First-principles data

CsFeO2 (P63mc) | r²SCAN+U | atomic volume: 20.2 Å³/atom
anatase HfO2 | DFT-PBEsol (remark: doubtful) | lattice thermal conductivity κ_L along c at 300 K: 8.831 W/mK; vs experimental value: HfO2 (phase not stated): thermal conductivity = 1.7 W/(m K)
LaCo2B2 (I4/mmm, No. 139), +1% [001] uniaxial strain | DFT-PBEsol | minimum optical phonon frequency ω_min at the Γ point (imaginary modes negative): 123.8 cm⁻¹ | 300 K lattice-scattering resistivity in the basal plane: 25.00 μΩ·cm | phonon-limited resistivity along the c axis at 300 K: 16.27 μΩ·cm | λ_ep: 0.327 | electron mean free path (EMFP) at 300 K: 7.186 nm; vs experimental value: unstrained LaCo2B2 (I4/mmm): resistivity = 70 μΩ cm (polycrystal, 300 K, DC four-probe)
Ti2Nb2Ga (I4/mmm, No. 139) | DFT (r2SCAN) | formation energy: -0.25 eV/atom
2H-MoTe2 (P63/mmc, No. 194) | r²SCAN+D4 | crystallographic density D_x: 7.51 g/cm^3 | energy relative to competing phases: -80 meV per atom; vs experimental value: density = 7.7 g/cm³
alpha-Ti | DFT (r2SCAN) | minimum optical phonon frequency ω_min at the Γ point (imaginary modes negative): 149.3 cm⁻¹
MgZnSe2 (P3m1, No. 156), (0001) in-plane biaxial strain of -1.5% | DFT-PBEsol | C13: 39.95 GPa | C33: 105.8 GPa | C44: 13.93 GPa | E_strain: 3.892 meV per atom | Hill-averaged Poisson ratio: 0.357 | longitudinal sound velocity v_l (polycrystalline): 4.420 km s⁻¹
Li2CuFeF6 (P1, No. 1) | r²SCAN+U | calculated band gap E_g: 0.38 eV
O3-NaRhO2, (11-20) in-plane biaxial strain of +1% | DFT-PBEsol | length of lattice vector c: 15.43 Å | crystallographic density D_x: 5.999 g/cm^3 | average nearest-neighbor distance ⟨d_NN⟩: 2.145 Å | minimum first-shell distance around Rh: 2.065 Å | maximum distance from Rh to its first-shell neighbors: 2.073 Å | (11-20) out-of-plane strain: -0.592 %; vs experimental value: unstrained NaRhO2 (R-3m): a = 3.097, c = 15.527 Å (diffraction)
WBe3B2 (P6/mmm, No. 191) | DFT (r2SCAN) | shear modulus of elasticity: 159 GPa | elastic modulus: 388 GPa
InSe (C2/m, No. 12) | r²SCAN+rVV10 | formation energy: -0.63 eV/atom; vs experimental value: InSe (R3m): formation enthalpy = -118 kJ/mol, or -0.611 eV per atom (at 298 K)
Sr2CuFeO5 (Pmmm, No. 47) | r²SCAN+U | net spin moment: 0.49 μB/atom
LiBa2SbTe (P-6m2, No. 187) | r²SCAN+rVV10 | min ω_opt(Γ): 62 cm⁻¹ | highest Γ-point phonon frequency including LO–TO splitting: 345 cm⁻¹ | average frequency of the IR-active modes: 92 cm⁻¹
Na2Co(CO3)2 (R-3, No. 148) | r²SCAN+U | crystallographic density D_x: 3.26 g/cm^3 | energy relative to competing phases: 2 meV per atom
cubic Rb2Se, (001) in-plane biaxial strain of +1.2% | DFT (r2SCAN) | crystallographic density D_x: 3.134 g/cm^3 | average nearest-neighbor distance ⟨d_NN⟩: 3.504 Å | minimum first-shell distance around Rb: 3.504 Å | maximum distance from Rb to its first-shell neighbors: 3.504 Å | (001) out-of-plane strain: -0.934 %; vs experimental value: unstrained Rb2Se (cubic, Fm-3m): density = 3.22 g/cm³ (298 K)
Li2Pd (P-3m1) | DFT (r2SCAN) | electrical resistivity of a square nanowire 8 nm wide at 300 K (r2SCAN): 7.8 μΩ·cm
RbLuTe2 (R-3m, No. 166) | DFT (r2SCAN) (remark: doubtful: it includes the strain energy of another functional's geometry) | formation energy: -1.57 eV/atom
Ca3Pu2Pb3 (P63/mcm) | r²SCAN+rVV10 | crystallographic density D_x: 8.12 g/cm^3 | energy relative to competing phases: 50 meV per atom | crystal binding energy relative to isolated atoms: 3.47 eV/atom | electronic DOS g(E_F): 0.90 per eV per atom
K2Sr2Sb4I3 (I4/mmm, No. 139) | DFT (r2SCAN) | smallest eigenvalue of the plasma frequency tensor: 0.02 eV | solar absorptance of a flat surface: 41 % | plasmonic FOM (−Re ε/Im ε) at 633 nm: 3.04 | reflectance at 633 nm: 65 % | luminous transmittance in daylight (10 nm film): 89 %
Cs5Ag3Cl4 (P-3m1, No. 164) | DFT (r2SCAN) | optical transmission window width above the lowest-energy plasmon: 4.11 eV | energy width of the hyperbolic regime: 1.53 eV | CIELAB chroma: 52 | perceptual lightness L*: 47 | a*: 32 | CIE 1976 colour parameter b*: 41
ZnThN2 (Cmc21, No. 36) | r²SCAN+rVV10 | crystallographic density D_x: 8.23 g/cm^3 | energy relative to competing phases: 15 meV per atom | crystal binding energy relative to isolated atoms: 5.55 eV/atom
NbCl4 (C2/m, No. 12) | DFT (r2SCAN) | high-frequency dielectric constant: 4.31
K3PdAs (Cmcm) | hybrid DFT (HSE06) | calculated band gap E_g: 0.00 eV
Ca2Pb7F18 (P42/mnm) | hybrid DFT (HSE06) | calculated E_g (direct): 5.97 eV
zinc-blende CdSe (F-43m), -0.8% uniaxial strain along [001] | DFT-PBEsol | calculated smallest direct gap: 0.423 eV; vs experimental value: unstrained CdSe (zincblende, F-43m): band gap = 1.7 eV (300 K)
MgCdGe2P4 (I-4, No. 82) | DFT-PBE | harmonic average of the effective mass of holes over crystal directions: 0.257 m_0
InAs–GaAs alloy (47% GaAs) doped with Be to 10^18.85 cm⁻³ and grown at 900 °C at anion share 0.6 | VASP (PBEsol with hybrid band edges) | log₁₀ of the free-hole density n_h in cm⁻³: 18.85 | log10 of the compensating charge concentration in cm⁻³: 16.5 | decimal logarithm of the solubility in atoms per cubic centimetre: 19.89 | supersaturation in energy terms: -0.477 eV
KLiCdSe2 (P3m1, No. 156) | r²SCAN+rVV10 | crystallographic density D_x: 4.08 g/cm^3 | crystal binding energy relative to isolated atoms: 3.04 eV/atom
WMoTe4 (P-6m2) | DFT (r2SCAN) | DOS effective mass of electrons m_de: 1.94 m_0 | electron effective mass in the lightest direction: 0.58 m_0 | largest principal value of the conduction-band effective mass tensor: 0.60 m_0 | energy of the next band above the CBM at the same k-point, relative to the CBM: 0.63 eV | density of states effective mass of holes m_dh: 1.59 m_0 | hole effective mass in the lightest direction: 0.55 m_0
TiS2 (P63/mmc, No. 194), isolated sheet, 2-layer slab | hybrid DFT (HSE06) | calculated band gap E_g: 1.32 eV; vs experimental value: TiS2 (P-3m1): band gap = 1.0 eV (film, 1 layer, ARPES)
Bi3SbTe6 (Pm, No. 6), isolated sheet, 1L | PBE+D3(BJ) | energy of cleavage: 0.44 J/m^2
AgCuSb2 (P-3m1, No. 164) | DFT-PBEsol | minimum optical phonon frequency ω_min at the Γ point (imaginary modes negative): 73.90 cm⁻¹ | 300 K lattice-scattering resistivity in the basal plane: 14.48 μΩ·cm | phonon-limited resistivity along the c axis at 300 K: 17.96 μΩ·cm | λ_ep: 0.684 | electron mean free path (EMFP) at 300 K: 7.069 nm